DFT results

Calculations on tetragonal LuMoF₅ (P4/m) with r²SCAN+U yield a magnetization M of 0.00 Bohr magnetons per atom. Calculations on orthorhombic Li₂BaGe (Pmmn) with r²SCAN with spin-orbit coupling yield a signed inversion gap at the r2SCAN level (positive if normal, negative if inverted) of 0.69 eV. When unstrained AlN (P63mc) is measured, the volume is 10.43 Å³/atom (diffraction). With MEAM (force field), we obtain for AlN (uniaxially strained by +1% along [112̄0]) a cell volume per atom of 10.5 Å3/atom. Calculations on hexagonal ZrC₂ (P6/mmm) (lattice fixed to that of ZrB₂) with r²SCAN+SOC yield a density of states within about 0.2 eV of the Fermi energy of 0.308 states/eV per atom and an avg. Fermi velocity v_F of 8.285 10⁵ m/s. When unstrained YS (Fm-3m) is measured, the volume is 20.65 Å³/atom (diffraction). Calculations on B1 YS (uniaxially strained by +1% along [110]) with PBEsol yield a cell volume per atom of 20.4 Å3/atom. Calculations on orthorhombic Ag₂HgAs₂ (Cmcm) with r²SCAN+rVV10 yield an enthalpy of formation of 0.11 eV atom⁻¹. With r2SCAN, we obtain for rhombohedral Bi₂InSe₄I (R3m) a magnetization M of 0.00 Bohr magnetons per atom. Calculations on orthorhombic ordered In₀.₂₅Al₀.₇₅As (Amm2) (-0.5% (010) biaxial strain) with LDA yield a calculated direct band gap of 0.988 eV. With PBEsol, we obtain for Ga substituting for Si in Sn3SiGe4 (P-43m) (1 in 4) an a-axis length of 5.977 Å, an average distance from the dopant site to its 4 nearest neighbors of 2.485 Å and a ΔV_atom/V_atom of 0.375 %. With r²SCAN+D3, we obtain for triclinic C₂NS₂Cl₃ (P1̄) a magnetization M of 0.00 Bohr magnetons per atom. Calculations on LuMg2SbO6 (R3) with HSE06 yield a calculated min. direct gap of 5.21 eV, a calculated SOC-corrected band gap of 5.09 eV, a mass per unit volume of 6.41 g/cc and an energy above the lowest-energy combination of other phases of 43 meV per atom. Calculations on rhombohedral NaScS₂ (R3̄m) with r2SCAN yield a mass per unit volume of 2.73 g/cc, an energy above the lowest-energy combination of other phases of -168 meV per atom and an E_coh per atom of 4.77 eV atom⁻¹. Calculations on trigonal CaCu₂Sb₂ (P3̄m1) with PBE yield a cell volume per atom of 23.9 Å3/atom. Experimentally, LaRu2P2 (I4/mmm) has a bulk modulus of 105 GPa (ThCr2Si2-type tetragonal (uncollapsed), single crystal, high-pressure single-crystal x-ray diffraction). Calculations on tetragonal LaRu₂P₂ (I4/mmm) with r2SCAN yield a B_0 of 126 GPa. Calculations on CoAgAl2 (Fm-3m) with PBE yield a wavenumber of the lowest-lying optical phonon at the Brillouin zone centre (negative if imaginary) of 123.2 cm^-1. With r²SCAN+rVV10, we obtain for Na2WTcO6 (P21/m) a magnetization M of 0.00 Bohr magnetons per atom.